Computed values

| Crystal | Space group | System | Functional | Result | experimental value |
|---|---|---|---|---|---|
| Na2O3Si | Cmc21, #36 | - | r2SCAN+rVV10 | mass density 2.68 g cm⁻³; decomposition energy (negative if stable) -52 meV per atom; E_coh 5.19 eV per atom | density 2.61 g/cm³ (orthorhombic, 293 K) |
| AuMo | Pm-3m, #221 | - | DFT-PBEsol | atomic volume 16 A^3/atom | - |
| GeMg4Mn2O8 | I4/mmm, #139 | start: HSE06 | G0W0@HSE06 | G₀W₀(HSE06) fundamental gap 4.30 eV; G0W0/HSE06 lowest spin-allowed direct bandgap 4.53 eV; CBM spin splitting ΔE_CBM (G₀W₀/HSE06) 0.00 eV; valence band edge spin splitting (HSE06+G0W0) 0.00 eV | - |
| I4InLu | C2/m, #12 | - | G0W0@r2SCAN | calculated Eg (G0W0) 2.93 eV | - |
| ordered Mg0.5Hg0.5Se | P-4m2, #115 | - | DFT-PBEsol | lowest ω_opt(Γ) (< 0 if imaginary) 35.77 cm-1; directionally averaged lattice thermal conductivity κL at room temperature 1.769 W/mK; κ_lat ⊥ c at room temperature 1.978 W/mK; phonon thermal conductivity along the c-axis at room temperature 1.351 W/mK; directionally averaged lattice thermal conductivity at room temperature without isotope scattering 1.786 W/mK | - |
| BaPo4Rb2Sn | I-42m, #121 | - | r2SCAN+rVV10 | K0 17 GPa | - |
| Na2Te | Fm-3m, #225 | -2.4% isotropic strain within the (001) plane | DFT-PBEsol | atomic volume 31 A^3/atom | unstrained Na2Te (Fm-3m): volume 32.42 Å³/atom (diffraction) |
| SrGaGeH | P3m1 | - | DFT-PBEsol | calculated Eg (direct) 0.431 eV | - |